Experiment gives SnS (Pnma) a volume of 24.19 Å³/atom (diffraction). According to r²SCAN, tin monosulfide (SnS) (Pm-3m, no. 221) has a volume of 22.1 Å³ per atom.
According to r²SCAN+U+rVV10, MnMo2F12 (P-1, no. 2) has a Neel temperature of 8.0 K, a mean field temperature of 15 K, a Curie Weiss temperature of -3.3 K, a magnon bandwidth of 6.1 meV, a fastest magnon speed of 0.98 km/s and a slowest magnon speed of 0.42 km/s.
At the r²SCAN level, SrMg2Au2Sn2 (R-3m, no. 166) (remark: metallic, and in good metals electrons carry most of the heat) shows a bulk over shear modulus of 2.15, a longitudinal sound speed of 3.44 km/s, a transverse sound speed of 1.84 km/s, a mean sound speed of 2.06 km/s, a Debye temperature of 213 K and a minimum lattice thermal conductivity of 0.48 W/(m K).
At the r²SCAN level, LaRh5Sb2 (Immm) shows an absorption of a small sphere in water (400 to 700 nm) of 17 μm²/μm³ and an absorption of a small sphere in water (700 to 1350 nm) of 4.3 μm²/μm³.
According to r²SCAN, V2PdAuS4 (P312, no. 149) (ε_[0001] = +1%, uniaxial) has a lattice constant a of 5.468 Å, a lattice constant c of 15.20 Å, a density of 6.752 g/cm³, a mean distance to the nearest neighbour of 2.331 Å, a shortest distance from V to its first shell of neighbours of 2.330 Å and a longest distance from V to its first shell of neighbours of 2.344 Å.
According to GGA-PBEsol, YScV2O8 (I-4, no. 82) (biaxially strained by -0.75% in the (001) plane) has a lowest optical phonon at the zone centre (negative if imaginary) of 151.6 cm⁻¹, a mean electronic relative permittivity of 5.598, a long-wavelength refractive index (mean over directions) of 2.366 and a birefringence (extraordinary less ordinary index) of -0.133.
According to r²SCAN, Mg3RhPt2In3 (P-62m) has an absorption of a small sphere in water (400 to 700 nm) of 22 μm²/μm³ and an absorption of a small sphere in water (700 to 1350 nm) of 3.8 μm²/μm³.
At the r²SCAN+rVV10 level, Ca3Cu2Ge2P4 (P-3m1, no. 164) shows a permittivity at 633 nm (ε1) of 20 and a permittivity at 633 nm (ε2) of 4.4.
According to r²SCAN+rVV10, ordered Cd0.75Zn0.25Se (P-43m, no. 215) has a mean phonon frequency (Cd) of 101 cm-1, a mean phonon frequency (Zn) of 140 cm-1 and a mean phonon frequency (Se) of 152 cm-1.
At the r²SCAN50 level, Au2Al2SSe3 (C2) shows a calculated smallest direct gap of 5.146 eV.
According to r²SCAN, CaPdF6 (R-3, no. 148) has a rms displacement at 298 K (Ca, c) of 0.117 Å, a rms displacement at 298 K (Ca, perpendicular to c) of 0.135 Å, a rms displacement at 298 K (Pd, c) of 0.100 Å, a rms displacement at 298 K (Pd, perpendicular to c) of 0.115 Å, a rms displacement at 298 K (F, c) of 0.157 Å and a rms displacement at 298 K (F, perpendicular to c) of 0.156 Å.
As measured, PbSc2Se4 (orthorhombic) has a density of 5.9808 g/cm³ (calculated from lattice parameters, X-ray diffraction). According to r²SCAN+rVV10, PbSc2Se4 (Pnma, no. 62) has a density of 5.96 g/cm³, an energy above competing phases of 5 meV/atom and a cohesive energy of 4.77 eV/atom.
According to r²SCAN+rVV10 with HSE06 band edges, interstitial Rh in RhSF (P3m1, no. 156) (at the allowed chemical potentials that minimize its formation energy) has a formation energy with Fermi level in mid gap of 2.02 eV.
According to r²SCAN, K3Sr2SbO6 (C2/m, no. 12) has a hole mass (at 3° from a) of 3.1 m_e, a hole mass (along b) of 3.8 m_e and a hole mass (at 3° from the normal to the ab plane) of 18 m_e.
At the r²SCAN+rVV10 level, Ag (111) [Fm-3m] deposited on BiVO4 (001) [Pbcn] shows a shortest distance across of 2.36 Å and an interface dipole of -0.73 eV.
At the HSEsol level, MgV2O6 (C2/m) shows a calculated band gap of 4.33 eV.
According to DD-RSH-CAM, interstitial O in breyite (calcium metasilicate) has a transition level above valence band (-1/-2) of 4.99 eV and a transition level below conduction band (-1/-2) of 3.88 eV.
According to r²SCAN+rVV10, Rb2CrAs2 (Ibam, no. 72) has a magnetisation of 0.15 T and a spin polarisation at Fermi level of 100 %.
According to PBEsol+U, Ni3Cr2O8 (C222_1, no. 20) has an elastic constant (C11) of 208 GPa, an elastic constant (C12) of 88.1 GPa, an elastic constant (C13) of 92.8 GPa, an elastic constant (C22) of 228 GPa, an elastic constant (C23) of 93.0 GPa and an elastic constant (C33) of 213 GPa.
According to r²SCAN, Ti2Nb5Mo4 (C2/m) has a width of hyperbolic range of 0.00 eV and a mean interband ε2 from 800 to 2500 nm of 51.
At the r²SCAN level, Co2FeTl (Cmcm, no. 63) shows a mean surface energy of the equilibrium shape of 1.09 J/m², a flatness of the equilibrium shape of 1.04, an elongation of the equilibrium shape of 1.44, a sphericity of the equilibrium shape of 0.92 and a formation energy of a 5 nm particle of 0.436 eV per atom.
At the the study of adsorption in HSE06 (starting from r²SCAN's structures) level, MgIn2GeN4 (110) (Pmn2_1, no. 31) (slab: large) (remark: at this coverage) shows an adsorption energy of H by HSE06 of -0.88 eV.
At the r²SCAN level, YCuAu4Ga2 (R-3m) shows an interband ε2 (3 eV) of 8.7 and an interband ε2 (5 eV) of 6.8.
In the lab, PbSnO3 (Fd-3m) shows a volume of 15.39 Å³/atom (diffraction). At the rev-vdW-DF2 level, PbSnO3 (C2/m) shows a volume of 15.7 Å³ per atom.
According to DFT-LDA, Au8Zn2Cd (C2/m, no. 12) has a calculated band gap of 0.00 eV.
At the r²SCAN level, NiAs-type PtSn (P6_3/mmc, no. 194) (+1.5% equibiaxial strain in (0001), other strain components zero) shows a mean distance to the nearest neighbour of 2.761 Å, a shortest distance from Pt to its first shell of neighbours of 2.739 Å and a longest distance from Pt to its first shell of neighbours of 2.784 Å.
According to r²SCAN, La2PtZn (P2_1/m, no. 11) has a mean Bader basin volume (La) of 24.7 Å³, a mean Bader basin volume (Pt) of 31.7 Å³ and a mean Bader basin volume (Zn) of 24.3 Å³.
At the r²SCAN level, B2NP (I-42d, no. 122) shows a lowest optical phonon at the zone centre (negative if imaginary) of 411.5 cm⁻¹, a mean lattice thermal conductivity at 300 K of 174.0 W/(m K), a lattice thermal conductivity along the c axis at 300 K of 163.9 W/(m K) and a mean lattice thermal conductivity at 300 K with a single isotope of each element of 187.2 W/(m K).
Experiment gives AgZn (β-brass (B2), Pm-3m) a formation enthalpy of -6.27 kJ/mol (298 K). According to r²SCAN, AgZn (Cmmm, no. 65) has an energy of formation of -0.03 eV per atom.
At the GGA-PBEsol level, HgPb4SSe4 (R3m, no. 160) shows a calculated smallest direct gap of 0.649 eV.
At the r²SCAN shifted to the HSE06 gap level, potassium triniobate (KNb3O8) (Pmmn, no. 59) shows an onset of direct absorption at 1 per μm of 4.40 eV, a calculated onset above band gap of 0.29 eV, an onset of direct absorption at 10 per μm of 4.76 eV, a direct absorption at 589 nm of 0.00 per μm and an efficiency of an ideal solar cell 0.5 μm thick by direct absorption of 0.0 %.
According to HSE06+BSE, CaBi2ZrO6 (R3, no. 146) has a binding energy of the lowest direct exciton of 0.474 eV, an energy of the lowest bright exciton of 4.027 eV and a refractive index at 589 nm with excitons of 2.424.